Within r2SCAN, quasi-harmonic to first order, at constant pressure, with the electrons' part, if any, Sc2ZrTe4 in C2/m is found to have a heat capacity at constant pressure at 300 K by r2SCAN of 172.2 J/(mol K).
Within GGA-PBEsol, YInSSe in R3m, no. 160 is found to have a lowest optical phonon at the zone centre (negative if imaginary) of 50.77 cm⁻¹, a mean linear thermal expansion coefficient at 300 K of 15.13 10⁻⁶/K, a mean Grüneisen parameter at 300 K of 1.147, a heat capacity at constant pressure at 300 K of 97.20 J/(mol K) and an entropy at 298.15 K of 166.76 J/(mol K).
Within r²SCAN, CaSc2Au4Zn in R-3m, no. 166 is found to have an energy above hull of 96 meV/atom, a cohesive energy of 3.86 eV/atom, a states at Fermi level of 0.55 per eV per atom, an unenhanced Sommerfeld coefficient of 10.40 mJ/(mol K²), a density of 10.33 g/cm³ and a formation energy with spin-orbit coupling of -0.719 eV/atom.
Mg8AgAu2 in Immm, no. 71 was studied in r²SCAN, where its energy above hull equals 39 meV/atom, its cohesive energy equals 2.45 eV/atom, its states at Fermi level equals 0.32 per eV per atom, its unenhanced Sommerfeld coefficient equals 8.4 mJ/(mol K²), its density equals 5.36 g/cm³ and its formation energy with spin-orbit coupling equals -0.334 eV/atom.
Within PBEsol+DMFT, CaLuCo2Ge2 in C2/m, no. 12 is found to have an electronic heat capacity coefficient γ of 17.610 mJ/(mol K²).
LaScMgPt2 in I-4m2, no. 119 was studied in r²SCAN, where its energy above hull equals 52 meV/atom, its cohesive energy equals 5.26 eV/atom, its states at Fermi level equals 0.73 per eV per atom, its unenhanced Sommerfeld coefficient equals 8.65 mJ/(mol K²), its density equals 9.06 g/cm³ and its formation energy with spin-orbit coupling equals -1.038 eV/atom.
Fe2STe in P4mm, no. 99 was studied in PBEsol+DMFT, where its electronic heat capacity coefficient γ equals 10.644 mJ/(mol K²).
NiAs-type chromium(II) telluride (CrTe) was studied in r²SCAN, where its volume at 300 K equals 24.12 Å³/atom, its density at 300 K equals 6.18 g/cm³, its static bulk modulus equals 65 GPa, its bulk modulus at 0 K equals 64 GPa, its bulk modulus at 300 K equals 61 GPa and its heat capacity at constant pressure at 300 K equals 50.2 J/(mol K). As measured, it has a volume of 21.31 Å³/atom (diffraction) and a bulk modulus of 45.2 GPa.
Within r²SCAN, dilithium cuprate (Li2CuO2) in Immm, no. 71 is found to have an isochoric heat capacity (50 K) of 7.5 J/(mol K), an isochoric heat capacity (100 K) of 26.5 J/(mol K), an isochoric heat capacity (200 K) of 68.0 J/(mol K), an isochoric heat capacity (298 K) of 91.5 J/(mol K), an isochoric heat capacity (600 K) of 115.0 J/(mol K) and an isochoric heat capacity (1000 K) of 121.0 J/(mol K).
Within r2SCAN+rVV10, Sr3CaIr in C2/c, no. 15 is found to have an energy above hull of 67 meV/atom, a cohesive energy of 3.25 eV/atom, a states at Fermi level of 0.55 per eV per atom, an unenhanced Sommerfeld coefficient of 6.50 mJ/(mol K²), a density of 3.97 g/cm³ and a formation energy with spin-orbit coupling of -0.096 eV/atom.
AgAl2 in P3m1 was studied in r²SCAN, where its energy above hull equals 35 meV/atom, its cohesive energy equals 3.34 eV/atom, its states at Fermi level equals 0.29 per eV per atom, its unenhanced Sommerfeld coefficient equals 2.07 mJ/(mol K²) and its density equals 5.47 g/cm³.
Ag6Au in R-3m was studied in r²SCAN, where its energy above hull equals 34 meV/atom, its cohesive energy equals 2.95 eV/atom, its states at Fermi level equals 0.26 per eV per atom, its unenhanced Sommerfeld coefficient equals 4.20 mJ/(mol K²), its density equals 11.49 g/cm³ and its formation energy with spin-orbit coupling equals 0.000 eV/atom.
Ga3Al7 in C2/m, no. 12 was studied in r²SCAN, where its energy above hull equals 61 meV/atom, its cohesive energy equals 3.31 eV/atom, its states at Fermi level equals 0.36 per eV per atom, its unenhanced Sommerfeld coefficient equals 8.4 mJ/(mol K²) and its density equals 4.07 g/cm³.
Within PBEsol+DMFT, V3Al in Pm-3n is found to have an electronic heat capacity coefficient γ of 31.740 mJ/(mol K²).
Within r²SCAN, rhombohedral copper scandium oxide (CuScO2) is found to have a volume at 300 K of 12.81 Å³/atom, a density at 300 K of 4.55 g/cm³, a static bulk modulus of 143 GPa, a bulk modulus at 0 K of 140 GPa, a bulk modulus at 300 K of 139 GPa and a heat capacity at constant pressure at 300 K of 78.8 J/(mol K). When it is measured, the volume is 12.75 Å³/atom (diffraction).
MgIn2Sn2 in P4/mbm, no. 127 was studied in r²SCAN, where its energy above hull equals 152 meV/atom, its cohesive energy equals 2.53 eV/atom, its states at Fermi level equals 0.43 per eV per atom, its unenhanced Sommerfeld coefficient equals 5.05 mJ/(mol K²), its density equals 6.03 g/cm³ and its formation energy with spin-orbit coupling equals 0.075 eV/atom.
Within r2SCAN, harmonic, at constant volume, SrNb8O14 in Pbam, no. 55 is found to have a harmonic heat capacity at 298 K by r2SCAN of 444 J/(mol K).
Cr3FeP4 in Pm, no. 6 was studied in r²SCAN, where its energy above hull equals 58 meV/atom, its cohesive energy equals 4.07 eV/atom, its states at Fermi level equals 0.34 per eV per atom, its unenhanced Sommerfeld coefficient equals 6.40 mJ/(mol K²) and its density equals 5.34 g/cm³.
CaNi12B6 in R-3m was studied in r2SCAN, quasi-harmonic to first order, at constant pressure, with the electrons' part, if any, where its heat capacity at constant pressure at 300 K by r2SCAN equals 399 J/(mol K).
Within r²SCAN, Mg2Pt9In in P4/mmm is found to have an energy above hull of 2 meV/atom, a cohesive energy of 5.30 eV/atom, a states at Fermi level of 0.80 per eV per atom, an unenhanced Sommerfeld coefficient of 22.6 mJ/(mol K²), a density of 17.14 g/cm³ and a formation energy with spin-orbit coupling of -0.525 eV/atom.
SrIr5Zn7 in Imm2, no. 44 was studied in r²SCAN, where its energy above hull equals 45 meV/atom, its cohesive energy equals 3.95 eV/atom, its states at Fermi level equals 0.46 per eV per atom, its unenhanced Sommerfeld coefficient equals 14.2 mJ/(mol K²), its density equals 12.08 g/cm³ and its formation energy with spin-orbit coupling equals -0.277 eV/atom.
Within r2SCAN+rVV10, Rb9O2 in P2_1/m, no. 11 is found to have an energy above hull of 0.0 meV/atom, a cohesive energy of 1.83 eV/atom, a states at Fermi level of 0.35 per eV per atom, an unenhanced Sommerfeld coefficient of 9.0 mJ/(mol K²) and a density of 2.03 g/cm³. In experiments on it, the density is 2.009 g/cm³ (single crystal).
Within r²SCAN, Ca4PdAu3 in Pmm2 is found to have an energy above hull of 2 meV/atom, a cohesive energy of 3.66 eV/atom, a states at Fermi level of 0.41 per eV per atom, an unenhanced Sommerfeld coefficient of 7.76 mJ/(mol K²), a density of 7.19 g/cm³ and a formation energy with spin-orbit coupling of -0.819 eV/atom.
Within r²SCAN, SrCaY2 in P4mm, no. 99 is found to have an energy above hull of 104 meV/atom, a cohesive energy of 2.93 eV/atom, a states at Fermi level of 0.82 per eV per atom, an unenhanced Sommerfeld coefficient of 7.72 mJ/(mol K²) and a density of 3.13 g/cm³.